DFT results

According to r2SCAN, RuGa2Al (P42nm) has a magnetic moment of 0.00 μ_B/atom. At the GW (G0W0 from r²SCAN) level, double perovskite Ba2ScSbO6 shows a calculated energy band gap of 6.07 eV. Measurements on Ba2ScSbO6 (Fm-3m) find a band gap of 4.2 eV (powder, diffuse reflectance). According to r²SCAN+rVV10, SrCu2Bi2 (P21/m) has a shortest Cu–Bi distance of 2.63 angstrom and a shortest Sr–Cu distance of 3.20 angstrom. At the r²SCAN+rVV10 and r²SCAN level, MgIn2Te2Se2 (C2) shows a C46 of -0.3 GPa. According to revTPSS, Sr2NaLaIr (P4/mmm) has a volume per atom of 39.9 Å³/atom. According to HSE06, CaCO3 (Ama2) has an E_form of -2.33 eV per atom. Experimentally, CaCO3 (calcite, R-3c) has a formation enthalpy of -1206.9 kJ/mol (298 K). According to r2SCAN, KCuSe (P63/mmc) (at 300 K) has a lattice thermal conductivity (κl) along [100] of 3.5 W m-1 K-1, a lattice thermal conductivity along the b axis of 3.5 W m-1 K-1 and a κL along c of 1.5 W m-1 K-1. According to r2SCAN, CaAl2SiO6 (Cc) has a mean Bader basin volume V_Bader of Ca of 11.3 Å^3, a mean Bader basin volume V_Bader of Al of 3.4 Å^3, a mean Bader basin volume V_Bader of Si of 2.8 Å^3 and a mean Bader basin volume V_Bader of O of 14.1 Å^3.